AlB2-type niobium diboride | PBEsol | lowest optical-branch frequency at the BZ center (negative for an imaginary mode) 434.4 cm^-1
monoclinic F64H16Na16Pt7Sn (C2/m) | r2SCAN | average volume per atom 11.4 Å³ per atom
trigonal AsIn6P4Sb (P3m1) | PET-OMAD-S (machine-learned potential) | lowest optical-branch frequency at the BZ center (negative for an imaginary mode) 26.77 cm^-1 | direction-averaged lattice contribution to the thermal conductivity at 300 K 6.450 W/(m·K) | in-plane (⊥ c) lattice thermal conductivity at 300 K 7.548 W/(m·K) | κph ∥ c at 300 K 4.254 W/(m·K) | lattice thermal conductivity (κxx + κyy + κzz)/3 at 300 K with one isotope per element 6.467 W/(m·K)
alpha-Ga4GeO8 (C2/m), interstitial Ga | HSE06 | ε(3+/+) − Ev 2.95 eV | Ec − ε(3+/+) 1.33 eV
wurtzite AlN (P63mc), Ge on Al's site next to S on N's site | r2SCAN | Eb for Ge(Al)^{+} + S(N)^{+} ⇌ (Ge(Al)-S(N))^{2+} (isolated defects minus complex) -0.64 eV | Eb for Ge(Al)^{-} + S(N)^{+} ⇌ (Ge(Al)-S(N))^{0} (isolated defects minus complex) 1.14 eV | Eb for Ge(Al)^{-} + S(N)^{0} ⇌ (Ge(Al)-S(N))^{-} (isolated defects minus complex) 1.12 eV
OsSb2O6 (C2/c), (010) surface | r2SCAN | specific surface energy 0.71 J/m²
orthorhombic Ba3Se5Si (Pnma) | r2SCAN + spin-orbit coupling | spin splitting of the valence band 0.00 meV | k-linear spin-splitting coefficient of the valence band 0.00 eV Å | conduction-band spin splitting 0.00 meV | CB spin-splitting coefficient α 0.00 eV Å
trigonal AlHf2Pd4Zn (P-3m1) | r2SCAN | wavelength of the reflectance dip 570 nm | reflectance at the dip minimum 31 %
monoclinic F6NS2Sb (C2/m), at p = 1 GPa | rVV10 | lowest optical-branch frequency at the BZ center (negative for an imaginary mode) 58.79 cm^-1
tetragonal AlRu5Ta4 (P4/mmm) | r2SCAN | D(EF) 0.61 per eV per atom
orthorhombic B2BaO6Zn2 (P2_12_12_1) | r2SCAN (remark: signs depend on the cell's orientation) | piezoelectric tensor component e14 0.37 C/m2 | piezoelectric tensor component e25 -0.01 C/m2 | piezoelectric tensor component e36 -0.03 C/m2
monoclinic Ag2CdSSiTe3 (Cm) | r2SCAN | E_f -0.29 eV/atom
tetragonal AgAsIn2Se2 (I-4m2) | PBEsol | average volume per atom 27.6 Å³ per atom
tetragonal CoSi2TaZr (I-4m2) | PBEsol | magnetization M 0.31 μ_B/atom
tetragonal silica (I-42d) | HSE06 | calculated smallest direct gap 7.71 eV [measured: SiO2 (P42/mnm): optical gap 8.75 eV (single crystal, 290 K, optical absorption threshold)]
hexagonal MoS2Se2Ta (P-6m2) | r2SCAN+rVV10 | Ta 5d partial density of states at the Fermi level per eV per Ta atom 1.40 | Mo 4d partial density of states at the Fermi level per eV per Mo atom 0.24 | Se 4p partial density of states at the Fermi level per eV per Se atom 0.054 | S 3p partial density of states at the Fermi level per eV per S atom 0.20
trigonal BaIO6Rh (P312), at p = 10 GPa | PBEsol (remark: doubtful: two programs disagree under PBEsol) | harmonic average of the effective mass of holes over crystal directions 2.243 m₀
cubic Cs4F12Pb3Sr (Im-3m) | r2SCAN | 2p orbital population per F atom (occupied states) 5.7 | occupied F 2p band center relative to the valence band maximum -3.47 eV
triclinic BaCrMoTe4 (P-1) | r2SCAN (remark: the magnetic order is undecided) | largest atomic magnetic moment 3.21 μB | saturation magnetization 0.14 T | magnitude of the spin polarisation of the Fermi-level density of states 23 % | energy of the lowest non-ferromagnetic order relative to the ferromagnetic state 0.0 meV per magnetic atom
delafossite silver aluminate (R-3m), Co(Al) center, substituted fraction x = 1/16 | LDA (remark: doubtful: it includes the strain energy of another functional's geometry) | energy of substitution 4.94 eV
(10-11)-oriented rhombohedral Pt3Ru2 surface (R-3m), Pt termination above Ru, Pt and Ru | r2SCAN | isotropic part of the surface stress tensor (positive for tension) 3.0 N/m
orthorhombic cadmium orthogermanate (Fddd) | r2SCAN shifted to the HSE06 gap | refractive index along the a axis at 589 nm 2.00 | nb(589 nm) 1.99 | RI at 589 nm (along c) 2.02
LuNi0.75Mn0.25O3 (Pnma), random alloy | r2SCAN+U | E_f -2.65 eV/atom
tetragonal Au2GaSc2 (P4/mbm) | r2SCAN (remark: metallic, and in good metals electrons carry most of the heat) | bulk/shear modulus ratio 2.92 | vl 4.04 km s⁻¹ | transverse sound velocity 1.96 km s⁻¹ | average sound velocity 2.20 km s⁻¹ | TD 244 K | κph,min 0.61 W/(m·K)